Computed values

Formula  Symmetry  Case  Functional  Result  measured
orthorhombic Au<sub>3</sub>Mg<sub>5</sub>  Cmmm, no. 65  -  LDA  electronic density of states near the Fermi level (within about 0.2 eV) 0.287 states/eV per atom  -
PdV  -  film with its surfaces parallel to the (001) planes, thickness of about 12 Å, with substitution of the outermost Pd by Ni  PBEsol  electronic density of states near the Fermi level (within about 0.2 eV) 1.266 states/eV per atom  -
hexagonal AsBiHf<sub>4</sub>P<sub>2</sub>  P-6m2, no. 187  -  PBEsol  electronic density of states near the Fermi level (within about 0.2 eV) 0.212 states/eV per atom; shear modulus (VRH average) 76.81 GPa; Hill-averaged Young's modulus 193.5 GPa; stiffness matrix element C11 200.8 GPa; stiffness matrix element C12 89.18 GPa; stiffness matrix element C13 101.9 GPa  -
tetragonal NRu<sub>2</sub>Zr  P4/nmm, no. 129  at the lattice parameters of ZrNb<sub>2</sub>N  LDA  electronic density of states near the Fermi level (within about 0.2 eV) 1.115 states/eV per atom; spin polarisation near the Fermi level 14.48 %; largest on-site spin moment 0.195 μB  -
trigonal PtSe<sub>2</sub>Te<sub>2</sub>Zr  P3m1, no. 156  -  optB88-vdW  electronic density of states near the Fermi level (within about 0.2 eV) 0.230 states/eV per atom  -
La2Au6Al  P-3m1  +0.8% uniaxial strain along [0001]  r2SCAN+rVV10+SOC  electronic density of states near the Fermi level (within about 0.2 eV) 0.425 states/eV per atom  -
monoclinic Ag<sub>4</sub>In<sub>3</sub>Ni  P2/m, no. 10  -  WC  electronic density of states near the Fermi level (within about 0.2 eV) 0.332 states/eV per atom  -
tetragonal AuSiSr  I-4m2, no. 119  -  r2SCAN  electronic density of states near the Fermi level (within about 0.2 eV) 0.542 states/eV per atom; unscreened plasma energy averaged over polarisation directions 2.995 eV; basal-plane Drude plasma energy ħω_p 2.827 eV; bare c-axis plasma frequency ω<sub>p</sub>,c 3.304 eV; orientationally averaged ρλ figure of merit 24.19 10⁻¹⁶ Ω m²; in-plane ρλ product 23.82 10⁻¹⁶ Ω m²  -
tetragonal AlInS<sub>2</sub>  I4/mcm, no. 140  -  r2SCAN+rVV10  electronic density of states near the Fermi level (within about 0.2 eV) 0.028 states/eV per atom  -
VC  Cmcm  on the lattice of VB  vdW-DF3-opt2  electronic density of states near the Fermi level (within about 0.2 eV) 0.798 states/eV per atom; ⟨v<sub>F</sub>⟩ 3.608 10⁵ m/s  -
tetragonal CoGe<sub>2</sub>Nb  P4/nmm, no. 129  (100) face, 7.4 Å slab  r2SCAN  electronic density of states near the Fermi level (within about 0.2 eV) 0.568 states/eV per atom  -
monoclinic In<sub>2</sub>LuS<sub>2</sub>Te<sub>2</sub>  Cm, no. 8  -  BEEF-vdW  electronic density of states near the Fermi level (within about 0.2 eV) 0.321 states/eV per atom  -
orthorhombic C<sub>2</sub>N<sub>2</sub>NbV<sub>3</sub>  Pmm2, no. 25  -  PBEsol+SOC  electronic density of states near the Fermi level (within about 0.2 eV) 0.691 states/eV per atom; largest on-site spin moment 0.151 μB; maximum absolute local orbital moment 0.001 μB  -
cubic InPtRhSc  F-43m, no. 216  -  r2SCAN  electronic density of states near the Fermi level (within about 0.2 eV) 0.702 states/eV per atom; ⟨v<sub>F</sub>⟩ 4.848 10⁵ m/s; unscreened plasma energy averaged over polarisation directions 5.832 eV; orientationally averaged ρλ figure of merit 8.688 10⁻¹⁶ Ω m²  -
tetragonal Cu<sub>4</sub>Ti<sub>3</sub>  I4/mmm, no. 139  +1% uniaxial deformation along [001]  PBEsol  electronic density of states near the Fermi level (within about 0.2 eV) 0.533 states/eV per atom; spin polarisation near the Fermi level 2.63 %; largest on-site spin moment 0.263 μB; strain energy E<sub>s</sub> 0.649 meV per atom; tension-positive uniaxial stress 1.420 GPa  unstrained Cu4Ti3 (I4/mmm): ordered moment 0.17 μB (single crystal, for Ti, 5 K, single-crystal neutron diffraction)
ScNiPdIn  F-43m  -  r2SCAN+rVV10  electronic density of states near the Fermi level (within about 0.2 eV) 0.531 states/eV per atom; ⟨v<sub>F</sub>⟩ 5.825 10⁵ m/s  -